DFT results

compound & symmetry & theory & ε$_{elec}$ from r2SCAN & measured \\
\hline
perovskite lanthanum rhodate & - & r²SCAN & 9.74 & - \\
LiVO$_{3}$ (lithium metavanadate) & #161 & r²SCAN & 5.44 & - \\
NbO(PO4) & P4/n & r²SCAN & 3.90 & - \\
SbTeI (antimony telluroiodide) & #12 & r²SCAN & 10.53 & - \\
LuB$_{3}$O$_{6}$ & #29 & r²SCAN & 3.35 & - \\
LiGaO$_{2}$ (lithium gallium oxide) & #122 & r²SCAN & 3.13 & LiGaO2 (Pna21): electronic permittivity 3.03 (along a, by spectroscopic ellipsometry) \\